compound; symmetry; case; method; remark; computed band gap [eV]; experiment
Lu2VO5; C2/m; -; r²SCAN+U; -; 1.39; -
AgAlS2; P3m1; (0001) biaxial strain, ε = +1.5%; MVS; -; 2.73; unstrained AgAlS2 (I-42d): band gap 3.19 eV (single crystal, 300 K, thermoreflectance)
Y2NO; R-3m; on the lattice of Sc2NO; HSE06; -; 0.00; -
Ta2V; P4/mmm; -; PBEsol+DMFT; -; 0.00; -
La2TaNbSe8; C2; -; PBEsol; -; 0.00; -
Ca4La; R-3m; -; HSE06; -; 0.00; -
FeGeO3; Pmma; -; HSE06; doubtful; 1.12; -
KNaZrS3; C2/c; -; HSE06; -; 2.80; -
C13H11BrN2O; P-1; -; HSE06; -; 3.53; -
Ce2HoYN4; P2/m; -; HSE06; 4f levels left out; 0.00; -
Pb4CdTe5; C2/m; -; r²SCANh; -; 0.88; -
AcCuF6; C2/m; 10 GPa; HSE06; -; 4.04; -
(10-10) Rb2AgRhCl6 surface; P-3m1; 12.0 Å thick layer; HSE06; -; 3.16; -
InGaZnO4; R3m; -3% biaxial strain in the (11-20) plane; HSE06; -; 3.06; unstrained InGaZnO4 (R-3m): band gap 3.27 eV (powder, optical gap)
MgCdSi2As4; I-4; +2.4% uniaxial strain along [110], other dimensions held; PBE0-1/3; -; 2.84; -
CrMnPt4Al2; P4/mmm; -; PBEsol+DMFT; not the ground state; 0.00; -
BaAlGeH; P3m1; -; HSE06; -; 1.21; -
ordered Si0.5Ge0.5O2; P1; (100) biaxial strain, ε = -0.5%; HSE06; -; 6.42; -
(100) BaNbRhAs2 surface; I-4m2; 10.2 Å thick layer; HSE06; -; 0.00; -
La2NiCd4Ge2; I4/mmm; -; r2SCAN; -; 0.00; -
PbNiIn2O6; R3; -; HSE06; -; 1.67; -
C4H8Cl3NO; Cc; -; HSE06; -; 5.25; -
Y7O6F9; C2; -; HSE06; -; 6.60; -
SrO2; C2/c; -; M06-SX; -; 5.57; -